Simulation summary

Within PET-OMAD-S (machine-learned potential), RhRuZr$_{2}$ (Fm$\bar{3}$m, cubic) (remark: without LO-TO splitting) is found to have a highest zone-center phonon of 212 cm-1.
Within r2SCAN shifted to the HSE06 gap, AlErO$_{6}$Te (P$\bar{3}$1c, trigonal) is found to have a refractive index at long wavelengths of 1.83, an electronic permittivity of 3.34, a refractive index at 589 nm of 1.85, a birefringence at long wavelengths of 0.038, a birefringence at 589 nm of 0.040 and a Abbe number of 55.
NiSc (Cmcm, orthorhombic) was studied in r2SCAN, where its states at the Fermi level per eV per atom of its element (Sc 3d) equals 0.76 and its states at the Fermi level per eV per atom of its element (Ni 3d) equals 0.32.
Within mBEEF, v$_{\mathrm{Se}}^{0}$ (site 1 of 6) in Pt$_{3}$Se$_{6}$TaTe$_{2}$ (P3m1, trigonal) (supercell of 36 atoms) is found to have a density of states within about 0.4 eV of the Fermi level of 0.290 states/eV per atom.
CeS$_{4}$Tl$_{4}$ (C2/m, monoclinic) was studied in r2SCAN+rVV10, where its electron effective mass equals 40.00 m_e.
Within r2SCAN, Nb2V3Si4 (P21/c) is found to have an elastic constant (C11) of 331 GPa, an elastic constant (C12) of 147 GPa, an elastic constant (C13) of 115 GPa, an elastic constant (C22) of 327 GPa, an elastic constant (C23) of 117 GPa and an elastic constant (C33) of 379 GPa.
CdCo$_{2}$F$_{6}$ (P$\bar{3}$1m, trigonal) was studied in r2SCAN+U, where its field gradient Vzz (F) equals -7.37 ×10²¹ V/m² and its field gradient's asymmetry (F) equals 0.47.
RbLuMnSe3 (Cmcm) was studied in r2SCAN, where its mean spins with what they induce (Mn) equals 4.89 μB.
Within r2SCAN, LuNbO4 (P2/c) is found to have a mean Bader charge (Lu) of 2.28 e, a mean Bader charge (Nb) of 2.83 e and a mean Bader charge (O) of -1.28 e.
Within r2SCAN, B2 cobalt aluminide is found to have a log moment slope with log volume of 5.17 and a hydrostatic bulk modulus of 174 GPa. Measurements on it find a bulk modulus of 162 GPa.
Ba$_{2}$C$_{2}$F$_{3}$O$_{6}$Y (Pbcn, orthorhombic) was studied in r2SCAN, where its rms displacement along one axis at 298 K (Ba) equals 0.090 Å, its rms displacement along one axis at 298 K (Y) equals 0.079 Å, its rms displacement along one axis at 298 K (C) equals 0.088 Å, its rms displacement along one axis at 298 K (O) equals 0.109 Å and its rms displacement along one axis at 298 K (F) equals 0.109 Å.
Within a hybrid's calculation of manganese's light (HSE06 ΔSCF on r2SCAN+U's structure, scaled to measurement), MgO$_{6}$Sr$_{2}$Te (C2/m, monoclinic) is found to have an energy of Mn²⁺'s emission of 1.999 eV.